Computed values

| Crystal | Space group | System | Method | Result | measured |
|---|---|---|---|---|---|
| monoclinic Br$_2$Pb | C2/m, monoclinic | - | r2SCAN+rVV10 | crystallographic density D$_x$ 6.35 g/cm^3; atomization energy per atom 3.03 eV/atom | Br2Pb (Pnma): cohesive energy 167.6 kcal/mol (298 K); Br2Pb (orthorhombic, Pnma): density 6.69 g/cm³ (298 K) |
| TcPd9CAs | Pmm2 | - | r2SCAN | crystallographic density D$_x$ 10.67 g/cm^3; atomization energy per atom 4.51 eV/atom; DOS at E$_F$ 0.489 per eV per atom | - |
| orthorhombic Ag$_2$LiNaTe$_2$ | Pmn2$_1$, orthorhombic | - | HSE06 | calculated E$_g$^dir 1.16 eV | - |
| trigonal AsBrSn | P3m1, trigonal | - | r2SCAN+rVV10 | calculated Kane energy parameter of the lowest vertical band-to-band transition 7.97 eV; calculated energy of the absorption threshold above the fundamental gap 0.03 eV | - |
| Ca5Al2Sb6 | Pbam | - | HSE06 | calculated E$_g$ 0.63 eV | optical gap 0.65 eV (Ca5Ga2As6 type, optical absorption) |
| SnHf2SiO8 | Imm2 | neutral Hf vacancy (site 2 of 2), 24-atom cell, from the pure elements | MACE-MPA-0 (machine-learned potential) | ΔE$_f$ 15.95 eV | - |
| trigonal BrNOZn$_3$ | P3m1, trigonal | - | r2SCAN+rVV10 | formation enthalpy -0.59 eV/atom | - |
| BeAl2S4 | Fd-3m | - | HSE06 | calculated E$_g$^dir 3.21 eV | - |
| trigonal GaHSnSr | P3m1, trigonal | - | PBEsol | softest optical mode frequency at q = 0 (negative if unstable) 107.0 1/cm | - |
| tetragonal ClF$_3$Sn | I4mm, tetragonal | - | the Bethe-Salpeter equation (on r2SCAN's bands) | S$_1$ exciton binding energy (BSE) 1.816 eV; first bright exciton energy above S$_1$ 0.000 meV; total oscillator strength density of the lowest-lying bright exciton 0.23 per nm³; f$_{osc}$ (first bright exciton, optimal polarization) 0.3 per nm³; exciton singlet–triplet splitting 415.6 meV | - |
| VMnKO4 | P-3, no. 147 | - | r2SCAN+U | mean atomic volume 16.2 A^3/atom | VMnKO4 (P21/c): volume 14.10 Å³/atom (293 K, diffraction) |
| MgMoO4 | P3121 | - | r2SCAN+U | crystallographic density D$_x$ 2.58 g/cm^3; formation energy with respect to competing phases 71 meV/atom | - |
| orthorhombic BeCsCuS$_2$ | Cmme, orthorhombic | - | r2SCAN | crystallographic density D$_x$ 3.98 g/cm^3; atomization energy per atom 3.87 eV/atom | - |
| rock salt BiHo | - | - | PBEsol, at 300 K with vibrations | vibrationally corrected PBEsol equilibrium volume at 300 K 30.10 A^3/atom | volume 30.20 Å³/atom (diffraction) |
| trigonal B$_6$NaO$_{12}$Sb | P$\bar{3}$, trigonal | - | r2SCAN+rVV10 | magnetic moment 0.00 μB/atom | - |
| trigonal Bi$_3$Cl$_2$FTe$_3$ | P31m, trigonal | - | HSE06 | calculated E$_g$ 1.90 eV | - |